Simulation summary

Task: estimate the PET-OMAD-S (machine-learned potential) result for Hg3ZnSSeTe2 (Cm).
Answer: volume per atom 28.9 Å³/atom

Task: estimate the PET-MAD-S 1.6 (machine-learned potential) result for β-SrHN.
Answer: volume per atom 13.8 Å³/atom

Task: estimate the optPBE-vdW result for CdAs2 (cadmium diarsenide) (I4122) (-3% biaxial strain in the (110) plane).
Answer: volume per atom 25.6 Å³/atom

Task: estimate the r2SCAN+U result for CrLaGeO5 (Pbam).
Answer: volume per atom 12.0 Å³/atom

Q: What does r2SCAN+rVV10 give for Zr4CTe5 (C2/m)?
A: The volume per atom is 24.9 Å³/atom.

Q: What does DFT (r2SCAN) give for Sc4PdAu2Zn (R-3m)?
A: The volume per atom is 18.8 Å³/atom.

Q: What does r2SCAN+D3(BJ) give for TiSn3Se8 (P2/m) (+1.2% uniaxial strain along [100])?
A: The volume per atom is 25.4 Å³/atom.

Q: What does vdW-DF2 give for ZnCdO2 (P4/mmm) (+1.2% uniaxial strain along [001])?
A: The volume per atom is 13.0 Å³/atom.

Task: estimate the r2SCAN+rVV10 result for ZnLa3Cl3 (I4132).
Answer: volume per atom 29.8 Å³/atom

Task: estimate the DFT (PBEsol) result for Sn3GeSi8 (Cm) (-0.75% uniaxial strain along [001]).
Answer: volume per atom 25.0 Å³/atom

Q: What does DFT (PBEsol) give for NiRh4Sr2Sb3 (P-4m2)?
A: The volume per atom is 20.3 Å³/atom.

Task: estimate the DFT (r2SCAN) result for V6AuGa (Pm-3).
Answer: volume per atom 14.2 Å³/atom

Task: estimate the DFT (PBEsol) result for orthorhombic zinc silicon nitride (-1% biaxial strain in the (001) plane).
Answer: volume per atom 10.1 Å³/atom

Measurements on AgBiO3 (R-3) find a volume of 14.81 Å³/atom (diffraction).
Q: What does HISS give for AgBiO3 (silver bismuthate) (C2/m)?
A: The volume per atom is 15.3 Å³/atom.

Experimentally, W2CuYbO8 (P2/c) has a volume of 12.07 Å³/atom (diffraction).
Task: estimate the DFT (r2SCAN) result for W2CuYbO8 (P2/c).
Answer: volume per atom 12.1 Å³/atom

Q: What does r2SCAN+rVV10 give for ThPbNa2Se4 (P2/m)?
A: The volume per atom is 27.5 Å³/atom.